First-principles data

* ZrRhSn (P-62m): DFT-r2SCAN stiffness coefficient c11 243 GPa, stiffness coefficient c12 123 GPa, stiffness coefficient c13 126 GPa, stiffness coefficient c33 187 GPa, stiffness coefficient c44 77.8 GPa
* Zr(H2PO4)(PO4)·2H2O (P21): r2SCAN+rVV10 O 2p orbital occupancy per atom 5.0, centre of gravity of the occupied O 2p states with respect to the top of the valence band -2.92 eV
* Mn2Sr2BaSi4O14 (#5): r2SCAN+U and HSE06 ωLO,max 1086 cm-1
* LaRb2F6 (#189): DFT-r2SCAN unscreened Drude plasma energy 0.65 eV, minimum unscreened plasma energy over polarizations 0.44 eV, ħω of the lowest plasmon 1.14 eV, width of the transparent region above the plasmon frequency 9.05 eV, solar energy absorption of an opaque layer 90 %, daylight transmission at 10 nm thickness 99 %
* V5MnRu6 (Cmmm): r2SCAN + SOC spin magnetization 0.50 T
* La2Fe3MoC4 (C222): DFT-r2SCAN average volume per atom 13 Å³ per atom
* Ta3Sb2S6 (P63/mcm): DFT-r2SCAN DOS(EF) (with SOC) 0.30 per eV per atom
* NdPd3S4 (Pm-3n), neutral Nd vacancy, 32-atom cell, from the pure elements: DFT-r2SCAN (remark: doubtful: it includes the strain energy of another functional's geometry) defect formation energy 6.1 eV
* GaCuCoLa2 (#11): DFT-r2SCAN calculated band gap 0.0 eV
* rhombohedral LaCuO2 (11-20) deposited on orthorhombic KCuO2 (010), lattice match 2: r2SCAN+rVV10 work of separation 0.601 J/m^2, d_min (film–substrate) 2.53 Å, interface dipole 2.20 eV
* dicalcium manganate (#142), (110) slab, O-terminated, with Ca4Mn2O6 beneath, from the bulk band edges: DFT-HSE06 surface ionization potential 6.1 eV
* SrRh2 (P63/mmc): DFT-r2SCAN Sr 4d projected DOS at the Fermi level (states/eV per Sr atom) 0.19, Rh 4d projected DOS at the Fermi level (states/eV per Rh atom) 0.88
* In3Pd2IrY3 (#189): DFT-r2SCAN Ir–In nearest-neighbor distance 2.77 Å, Pd–In nearest-neighbor distance 2.85 Å, Y–Ir nearest-neighbor distance 3.02 Å
* germanium carbide (#44): vdW-DF2 (remark: doubtful: it includes the strain energy of another functional's geometry) E_f 1.3 eV per atom
* KRb3Mg4Bi4 (I4mm): DFT-r2SCAN max. Γ phonon freq. (computed cell) 248.4 cm-1, formation energy referenced to the P4/nmm phases of RbMgBi and KMgBi 1.438 meV/atom
* Sc6PSe2S3 (#12): DFT-r2SCAN 450 nm reflectance 12 %, 550 nm reflectance 27 %, 633 nm reflectance 50 %, 650 nm reflectance 53 %
* Ir3MgCa3 (#63): DFT-r2SCAN stiffness coefficient c44 33.6 GPa, stiffness coefficient c55 31.0 GPa, stiffness coefficient c66 35.7 GPa
* Ba2SrIn2Bi4 (C2/m): r2SCAN+rVV10 ρλ product along the least favorable axis 496 ×10⁻¹⁶ Ω m²
* GaMnNi2 (#139): DFT-r2SCAN compressive thermal stress along a per unit temperature rise in a fixed cell at 300 K 6.0 MPa/K, b-axis thermal pressure coefficient at 300 K 6.0 MPa/K, ∂Pc/∂T at constant strain at 300 K 5.2 MPa/K
* C11H15AgCl2N2O6S (#4): r2SCAN+rVV10 average Cl Bader charge -0.23 e
* MnZnBi2O6 (#146): DFT-HSE06 calculated band gap 2.6 eV
* TaFeIr2 (I-4m2): rev-vdW-DF2 (remark: not the ground state) magnetic moment per atom 0.2 Bohr magnetons per atom
* Bi4YS7 (#8): r2SCAN+rVV10 DOS(EF) (with SOC) 0.26 per eV per atom
* CsCl-type iron rhodium: DFT-r2SCAN average volume per atom 13 Å³ per atom; vs observed: volume = 13.41 Å³/atom (diffraction)